First-principles data

According to r2SCAN+rVV10, C14H14AgN5O3 in P2/c has an energy above the convex hull of 362 meV/atom, an atomisation energy per atom of 4.80 eV per atom and a volumetric mass density of 1.87 g cm⁻³.

According to HSE06 with spin-orbit coupling, Sb2Te2S in R-3m has an Eg (HSE06+SOC) of 0.14 eV and a signed inversion gap at the HSE06 level (positive if normal, negative if inverted) of 0.14 eV.

According to r²SCAN, Al3NiY in Pnma has an E_form of -0.64 eV per atom. Experimentally, it has a formation enthalpy of -0.6198 eV/atom (high-temperature direct synthesis calorimetry).

According to r2SCAN+U, VHfCa2O6 in P21/c has an average vanadium spin moment with its induced spin polarisation included of 1 μB.

At the PET-MAD-S 1.6 (machine-learned potential) level, Y4ScN5 in I4/m shows an E_form of -2.01 eV per atom.

According to r2SCAN+rVV10, amorphous Si40.6B2.1O2.9N54.4 (remark: a learned potential made the glass) has a minimum thermal conductivity κ_min at 300 K from the Cahill model of 1.6 W/(m K), a Cahill–Pohl κ_min(T → ∞) of 2.4 W/(m K), a longitudinal elastic wave speed of 9.94 km s⁻¹ and a shear wave speed of 5.69 km s⁻¹.

At the r²SCAN level, TiOF2 (titanyl fluoride) in C2221 shows a refractive index na (E ∥ a) of 1.858, a refractive index for light polarized along the b axis of 1.803 and a refractive index for light polarized along the c axis of 2.089.

At the r2SCAN+D3(BJ) level, C10H6Br2N4 in P-1 shows a calculated bandgap of 1.58 eV.

At the r²SCAN level, Cu7Ni in Fm-3m (remark: metallic, and in good metals electrons carry most of the heat) shows an electronic contribution to the thermal conductivity at 300 K (Wiedemann–Franz law) of 260 W/(m K), a bulk-to-shear modulus ratio of 2.74, a speed of longitudinal sound waves of 5.25 km s⁻¹, a vt of 2.60 km s⁻¹, an average elastic wave velocity vm of 2.92 km s⁻¹, a θ_Debye of 388 K and a glass limit of κ_lat of 1.2 W/(m K).

According to GGA-PBEsol, HgKBr3 in Pm-3m has an E_form of -1.05 eV per atom. Experiment gives HgKBr3 (phase not stated) a formation enthalpy of -550.2 kJ/mol.

At the GW (G0W0 from r2SCAN) level, RhAg4F7 in F-43m shows a calculated smallest direct gap of 2.59 eV, a quasiparticle weight at the valence band maximum of 0.69, a Z_CBM of 0.78, a calculated band gap in the presence of spin-orbit coupling of 2.43 eV and a calculated SOC-corrected minimum direct gap of 2.50 eV.

At the GGA-PBEsol level, the (110) surface plane of Cd3Pr in Fm-3m shows a surface energy γ of 0.88 J m⁻².